DFT results

CePu3P4 [Cmmm]; r2SCAN meta-GGA; energy above hull 0.0 meV/atom; cohesive energy 4.98 eV/atom; states at Fermi level 0.96 per eV per atom; unenhanced Sommerfeld coefficient 18.16 mJ/(mol K²); density 8.63 g/cm³; formation energy with spin-orbit coupling -1.583 eV/atom
Pd2Sn-based alloy with site fractions of 2/16 Ni on the Pd sublattice and 4/8 Al on the Sn sublattice; r2SCAN meta-GGA; volume change on forming from the elements -9.61 %; heat of formation -0.642 eV/atom; energy above competing phases 0.027 eV/atom
ordered Mg0.5Zn0.5Pt [P4/mmm]; r2SCAN meta-GGA; energy above hull 5 meV/atom; cohesive energy 4.41 eV/atom; states at Fermi level 0.22 per eV per atom; unenhanced Sommerfeld coefficient 1.02 mJ/(mol K²); density 13.46 g/cm³; formation energy with spin-orbit coupling -0.739 eV/atom
Ta3MoGa2C2 [P3m1]; r2SCAN meta-GGA; energy above hull 63 meV/atom; cohesive energy 6.76 eV/atom; states at Fermi level 0.39 per eV per atom; unenhanced Sommerfeld coefficient 7.28 mJ/(mol K²); density 11.94 g/cm³; formation energy with spin-orbit coupling -0.464 eV/atom
La3Fe6Si2Ge [C2/m]; PBEsol+DMFT; electronic heat capacity coefficient γ 240.7 mJ/(mol K²)
NiCuP [P4/nmm]; r2SCAN meta-GGA; energy above hull 61 meV/atom; cohesive energy 4.24 eV/atom; states at Fermi level 0.60 per eV per atom; unenhanced Sommerfeld coefficient 4.26 mJ/(mol K²); density 7.05 g/cm³
ordered Al0.5Ga0.5N [Pmc21]; DFT (PBEsol); lowest optical phonon at the zone centre (negative if imaginary) 140.1 cm⁻¹; mean linear thermal expansion coefficient at 300 K 3.407 10⁻⁶/K; mean Grüneisen parameter at 300 K 0.796; heat capacity at constant pressure at 300 K 33.12 J/(mol K); entropy at 298.15 K 26.82 J/(mol K)
CaAu6Ga [P4/mmm]; r2SCAN meta-GGA; energy above hull 61 meV/atom; cohesive energy 3.52 eV/atom; states at Fermi level 0.33 per eV per atom; unenhanced Sommerfeld coefficient 6.16 mJ/(mol K²); density 13.24 g/cm³; formation energy with spin-orbit coupling -0.340 eV/atom
Sr4CaFe5O15 [P4/m]; r2SCAN+U; energy above hull 10 meV/atom; states at Fermi level 0.10 per eV per atom; unenhanced Sommerfeld coefficient 5.8 mJ/(mol K²); density 5.35 g/cm³
VSnSSe3 [Cm], constrained to the ZrSnSSe3 lattice; PBEsol+DMFT; electronic heat capacity coefficient γ 49.332 mJ/(mol K²)
CuGaTiTe3 [P21/m]; r2SCAN+rVV10; energy above hull 127 meV/atom; cohesive energy 3.70 eV/atom; states at Fermi level 0.10 per eV per atom; unenhanced Sommerfeld coefficient 1.44 mJ/(mol K²); density 6.34 g/cm³; formation energy with spin-orbit coupling -0.423 eV/atom
Co3NiCu3 [Imm2], (010) facet, 3.5 Å thick layer; PBEsol+DMFT; electronic heat capacity coefficient γ 222.67 mJ/(mol K²)
CuMg(SO4)2 [P21/c]; r2SCAN meta-GGA; isochoric heat capacity (50 K) 29 J/(mol K); isochoric heat capacity (100 K) 79 J/(mol K); isochoric heat capacity (200 K) 149 J/(mol K); isochoric heat capacity (298 K) 191 J/(mol K); isochoric heat capacity (600 K) 256 J/(mol K); isochoric heat capacity (1000 K) 281 J/(mol K)
B32 LiAl; r2SCAN meta-GGA; energy above hull 0.0 meV/atom; cohesive energy 2.78 eV/atom; states at Fermi level 0.16 per eV per atom; unenhanced Sommerfeld coefficient 0.76 mJ/(mol K²); density 1.77 g/cm³ [experiment: density 1.725 g/cm³ (δ, cubic)]
w-BAs; r2SCAN, harmonic, at constant volume; harmonic heat capacity at 298 K by r2SCAN 34.0 J/(mol K) [experiment: BAs (F-43m): heat capacity 34.98 J/(mol K) (300 K, handbook value)]
Y2(CN2)3 [C2/m]; r2SCAN meta-GGA; isochoric heat capacity (50 K) 22 J/(mol K); isochoric heat capacity (100 K) 75 J/(mol K); isochoric heat capacity (200 K) 143 J/(mol K); isochoric heat capacity (298 K) 178 J/(mol K); isochoric heat capacity (600 K) 226 J/(mol K); isochoric heat capacity (1000 K) 250 J/(mol K)
Cu6Pd2BiSb [P-6m2], constrained to the Cu6In2BiSb lattice; PBEsol+DMFT; electronic heat capacity coefficient γ 9.58 mJ/(mol K²)
Co2Cu4Al5In3 [C2]; PBEsol+DMFT; electronic heat capacity coefficient γ 11.49 mJ/(mol K²)
Hg2Os2O7 pyrochlore; r2SCAN meta-GGA; energy above hull 0.0 meV/atom; cohesive energy 4.27 eV/atom; states at Fermi level 0.11 per eV per atom; unenhanced Sommerfeld coefficient 3.0 mJ/(mol K²); density 10.91 g/cm³; formation energy with spin-orbit coupling -0.897 eV/atom [experiment: Sommerfeld coefficient 13.3 mJ/(mol K²) (where poorer crystals gave 20, below 7 K, from the heat capacity)]
HfTi2Sb [Cmcm]; r2SCAN meta-GGA; energy above hull 0.0 meV/atom; cohesive energy 5.04 eV/atom; states at Fermi level 0.42 per eV per atom; unenhanced Sommerfeld coefficient 4.00 mJ/(mol K²); density 8.38 g/cm³; formation energy with spin-orbit coupling -0.468 eV/atom
SrMgZn2 [Pnma]; r2SCAN meta-GGA; energy above hull 13 meV/atom; cohesive energy 1.80 eV/atom; states at Fermi level 0.59 per eV per atom; unenhanced Sommerfeld coefficient 5.60 mJ/(mol K²); density 4.07 g/cm³
MgZr2 [R-3m]; r2SCAN meta-GGA; energy above hull 57 meV/atom; cohesive energy 4.32 eV/atom; states at Fermi level 0.45 per eV per atom; unenhanced Sommerfeld coefficient 3.21 mJ/(mol K²); density 4.87 g/cm³
PtGaGe [F-43m]; r2SCAN meta-GGA; energy above hull 0.0 meV/atom; cohesive energy 4.62 eV/atom; states at Fermi level 0.31 per eV per atom; unenhanced Sommerfeld coefficient 2.22 mJ/(mol K²); density 10.55 g/cm³; formation energy with spin-orbit coupling -0.476 eV/atom
InPd4Bi2Sb [Imm2]; PBEsol+DMFT; electronic heat capacity coefficient γ 7.552 mJ/(mol K²)